Calculated properties

Tl₃Y₂Br₉ (P-3m1, No. 164); HSE06 hybrid DFT; calculated least direct gap: 4.46 eV
tetragonal sodium thioantimonate (P-42₁c, No. 114); GGA-PBE; calculated least direct gap: 1.90 eV
cadmium orthovanadate (Cd₃V₂O₈) (C2/m, No. 12); HSE06 hybrid DFT; calculated least direct gap: 4.37 eV
CuFeO(AsO₄) (C2/c, No. 15); r2SCANh; calculated least direct gap: 2.78 eV; density: 5.00 g/cm³
Rb₂SnTeO₆ (R3, No. 146); HSE06 hybrid DFT; calculated least direct gap: 4.37 eV
K4BaBi2 (R3m); HSE06 hybrid DFT; calculated least direct gap: 0.89 eV
KCo₂ScO₄ (P-3m1, No. 164); r2SCAN+rVV10; calculated least direct gap: 1.36 eV
Cu₂ZnSiTe₄ (I-4, No. 82); r2SCANh; calculated least direct gap: 1.51 eV; density: 5.72 g/cm³; vs observed: Cu2ZnSiTe4 (stannite, I-42m): band gap 1.47 eV (300 K, direct), density 5.77 g/cm³ (300 K, X-ray)
CsLiCdSe₂ (I-4m2, No. 119); HSE06 hybrid DFT; calculated least direct gap: 2.63 eV
HgMo₃Te₂Se₄ (P-6m2, No. 187); r2SCAN+rVV10; calculated least direct gap: 1.35 eV
Ca3PCl3 (Pm-3m); HSE06 hybrid DFT; calculated least direct gap: 2.75 eV
orthorhombic sodium perchlorate; GGA-PBE; calculated least direct gap: 5.68 eV
Ba2ZnAs2 (Ibam); HSE06 hybrid DFT; calculated least direct gap: 1.35 eV
vacancy-ordered double perovskite cesium hexachlorostannate; HSE06 hybrid DFT; calculated least direct gap: 3.94 eV; vs observed: optical gap 4.39 eV (powder, UV-vis absorption edge)
AcSI (Pnma, No. 62); HSE06 hybrid DFT; calculated least direct gap: 3.29 eV
calcium zirconium borate (CaZr(BO₃)₂) (R-3, No. 148); HSE06 hybrid DFT; calculated least direct gap: 6.29 eV